| Compound | Space group | Case | lab value | Functional | Calculated band gap [eV] |
|---|---|---|---|---|---|
| ThOSe | P4/nmm | - | band gap = 1.65 eV (single crystal, single-crystal optical absorption) | DFT-HSE06 | 1.6 |
| BiHf$_{3}$N | Pm$\bar{3}$m, #221 | - | - | DFT-PBE | 0.0 |
| I$_{2}$PdRhTe$_{2}$ | C2/m, #12 | - | - | DFT-HSE06 | 0.4 |
| Al3Ta3N8 | Pm | - | - | B3LYP | 3.5 |
| rutile WO2 | P42/mnm | - | - | LAK | 0.0 |
| CuPt-type GaAs$_{0.5}$Sb$_{0.5}$(11$\bar{2}$0) | - | d$_{slab}$ = 4.2 Å | bulk GaAs0.5Sb0.5 (alloy, F-43m): band gap = 0.81 eV | DFT-PBE | 1.2 |
| B2 IrSc | Pm$\bar{3}$m, #221 | - | - | DFT-HSE06 | 0.0 |
| Br$_{2}$Mg$_{2}$Pt | P$\bar{3}$m1, #164 | - | - | DFT-HSE06 | 0.0 |
| Hf | Fm-3m | - | Hf (P63/mmc): band gap = 0 eV (a metal, no gap) | optB88-vdW | 0.0 |
| aluminum | - | under biaxial strain of -1% in the (110) plane | unstrained Al (Fm-3m): band gap = 0 eV (a metal, no gap) | DFT-PBE | 0.0 |
| niobium phosphide | I4$_{1}$md, #109 | at 6 gigapascals | NbP (I41md) at ambient pressure: band gap = 0 eV (a metal, no gap) | DFT-PBE | 0.0 |
| strontium digallide | I4$_{1}$/amd, #141 | - | - | DFT-r2SCAN | 0.0 |
| 2H-Si$_{0.5}$Ge$_{0.5}$ | - | - | Si0.5Ge0.5 (alloy, amorphous): optical gap = 1.43 eV (film, hydrogenated a-Si,Ge:H, about 50 at.% Ge, magnetron sputtered, Tauc plot) | DFT-HSE06 | 1.0 |
| CaB6 | Pm-3m | - | band gap = 1.0 eV | DFT-HSE06 | 0.4 |
| BCsK$_{2}$N$_{2}$ | I4/mmm, #139 | - | - | r²SCAN+rVV10 | 2.5 |
| zinc selenide | - | at 1.5 gigapascals | ZnSe (F-43m) at ambient pressure: band gap = 2.8 eV (bulk) | mBJ | 2.9 |